Formula & Space group & Case & Method & Volume per atom [Å³/atom] & measured \\
\hline
Bi1 Sb1 Se1 Te2 & C2/m & - & HSE06+D3(BJ) & 29.7 & - \\
magnesium oxide & P6$_3$/mmc & - & r2SCAN & 9.3 & MgO (Fm-3m): volume 9.34 Å³/atom (diffraction) \\
La1 Mg2 Rh1 & Cmcm & - & r2SCAN & 23.1 & - \\
Br6 K1 Na1 Sn2 & R3 & - & PBEsol & 34.3 & - \\
Mg2 N1 Sc1 & R$\bar{3}$m & - & PBEsol & 17.3 & - \\
La2NiPt & Amm2 & - & r2SCAN & 24.2 & - \\
Au1 La1 Sb2 & P4/nmm & - & MS2 & 25.6 & volume 25.66 Å³/atom (diffraction) \\
lead orthosilicate & Pnma & - & r2SCAN & 15.4 & Pb2SiO4 (C2): volume 16.01 Å³/atom (diffraction) \\
As2 K2 Na1 Sc1 & Ibam & - & r2SCAN+rVV10 & 28.9 & - \\
As1 Ba1 Sr1 & P2$_1$/m & - & r2SCAN+rVV10 & 48.3 & - \\
Al2 O6 Sn1 Zn1 & R3 & - & MACE-MPA-0 (machine-learned potential) & 10.1 & - \\
ZrPtSe2Te2 & P3m1 & -0.75% uniaxial strain along [11-20] & HSE06+D3(BJ) & 23.4 & - \\
Ge1 Ta4 & Pnnm & - & r2SCAN & 17.4 & - \\
CaCr2O4 & Pnma & - & r2SCAN & 10.2 & volume 10.23 Å³/atom (diffraction) \\
Y3Se2 & R-3m & - & r2SCAN+rVV10 & 26.2 & - \\
In1 N4 Sc1 Y2 & P4mm & ε$_{biax}$ = +2% in the (001) plane & PBEsol & 13.5 & - \\